[Hartree-Fock] cubic LiScNiSi in F4̄3m, biaxial ε_∥ = +2.4%, (001) plane: minimum optical phonon frequency ω_min at the Γ point (imaginary modes negative) = 163.7 1/cm
[r²SCAN+rVV10] monoclinic K₆GaAs₃ in P2₁/m: energy above the convex hull = 0.0 meV/atom, cohesive energy (E_coh) = 2.36 eV/atom, ρ = 2.89 g cm⁻³
[r2SCAN meta-GGA] hexagonal Ba₄SrAl₅Ge in P6̄m2: L* value = 77, CIELAB a* = 0.00, yellowness (b*) = 4, CIE 1976 a,b chroma = 4
[r²SCAN+rVV10] tetragonal Bi₄As₂S₃ in P4/mmm: ρ = 7.74 g cm⁻³, formation energy ΔE_cp relative to the most competing phases = 331 meV/atom, cohesive energy (E_coh) = 2.78 eV/atom, Fermi-level density of states = 0.79 per eV per atom
[HSE06 hybrid DFT] zinc blende BP: 300 K lattice thermal conductivity (LTC) along a from the Peierls–Boltzmann equation using HSE06 = 555.52 W/mK, κ_lat along the b axis at 300 K from the phonon Boltzmann equation in HSE06 = 555.52 W/mK, HSE06 lattice thermal conductivity κ_lat in the c direction at 300 K from the phonon Boltzmann equation = 555.52 W/mK, MFP below which phonons contribute 50% of κ_lat at 300 K (HSE06, BTE) = 706.0 nm, directionally averaged lattice thermal conductivity κ_L of the isotopically pure crystal at 300 K from the HSE06 phonon BTE = 628.81 W/mK, four-phonon scattering fraction for heat-carrying phonons at 300 K (BTE, HSE06) = 2.1 %; vs measured: thermal conductivity = 490 W/(m K) (295 K, time-domain thermoreflectance), thermal conductivity = 540 W/(m K)
[r²SCAN+rVV10 with HSE06 band edges] F-43m ZnSe(110) on I-4 ZnIn2Se4(100): band offset VBM(ZnSe) − VBM(ZnIn₂Se₄) = 0.09 eV, band offset CBM(ZnSe) − CBM(ZnIn₂Se₄) = 0.62 eV
[r2SCAN meta-GGA] tetragonal Eu₃Ag₂ in P4/mbm: ρ × λ (worst axis) = 31.3 ×10⁻¹⁶ Ω m², current spin polarization = -25 %
[r2SCAN meta-GGA] tetragonal Sr₂Ag₃Ga₄Al in P4̄m2: L* value = 82, CIELAB a* = -2, yellowness (b*) = 11, CIE 1976 a,b chroma = 11
[r²SCAN+U] rhombohedral NaMn₂AsO₆ in R3: ab-plane effective electron mass = 3.4 m_e, electron m* (∥ c) = 5.7 m_e
[HSE06 hybrid DFT] BaGeS3 in P21/c, (100) surface, ending in S over Ba, from the bulk band edges: E_vac − E_CBM = 2.6 eV
[r2SCAN meta-GGA] La2RhPdP2O2 in P-4m2: C11 = 195 GPa, C12 = 62.5 GPa, C13 = 72.5 GPa, C33 = 121 GPa, C44 = 36.6 GPa, C66 = 48.0 GPa
[r2SCAN meta-GGA] orthorhombic ZrCu₇Ga₅ in Imm2: incompressibility = 137 GPa
[r2SCAN meta-GGA] MgZn3Te4 in P-43m: magnetization M = 0.0 μ_B/atom
[HSE06+D3] rhombohedral NF₃ in R3m: formation energy from the elements = -0.5 eV/atom
[r2SCAN meta-GGA] tetragonal Pd₆In₂B in P4/mmm: mean Bader charge on palladium atoms = -0.30 e, mean Bader charge on indium atoms = 0.79 e, mean Bader charge on boron atoms = 0.24 e
[HSE06 hybrid DFT] rhombohedral Ni₄Pt₃ in R3: computed energy band gap = 0.0 eV
[r²SCAN with HSE06 band edges] CaPdP2O7 in Imma, Y on Ca's site, in the growth that favours it most: formation energy (charge +1, Fermi level at VBM) = 0.01 eV, formation energy (charge 0, Fermi level at VBM) = 2.10 eV
[OFR2] hexagonal NiZn₂Al in P6₃/mmc: atomic volume = 13 Å3/atom
[r²SCAN+rVV10] tetragonal CsRbTl₂Br₈ in I4̄: mean Bader charge on cesium atoms = 0.85 e, mean Bader charge on rubidium atoms = 0.86 e, mean Bader charge on thallium atoms = 1.13 e, mean Bader charge on bromine atoms = -0.50 e
[r²SCAN+rVV10 with HSE06 band edges] monoclinic Cu₂In₂Te₃S in C2, point defect F(S), at the allowed chemical potentials that minimize its formation energy (remark: further charges may be stable): formation energy (charge +1, Fermi level at VBM) = 1.09 eV, formation energy (charge -1, Fermi level at VBM) = 2.11 eV, formation energy (charge -2, Fermi level at VBM) = 3.65 eV
[r2SCAN meta-GGA] bazirite (BaZrSi₃O₉), temperature: 600 K: size of cubic forces relative to harmonic forces in per cent for classical thermal motion = 19, four-phonon scattering as a percentage of all scattering of heat-carrying phonons = 15, 100 × κ_C/(κ_P + κ_C) = 36
[r2SCAN meta-GGA] orthorhombic Ca₆GaSi₂ in Immm: μ_0M = 0.069 T, spin polarization at the Fermi level = 71 %
[r2SCAN meta-GGA] orthorhombic YReN₃(110) surface in Pnma: vacuum work function = 4.9 eV
[r2SCAN meta-GGA] hexagonal BaSrGa₂Si₂ in P6₃/mmc: Ga–Si nearest-neighbor distance = 2.43 Å, Sr–Ga nearest-neighbor distance = 3.36 Å, Ba–Si nearest-neighbor distance = 3.52 Å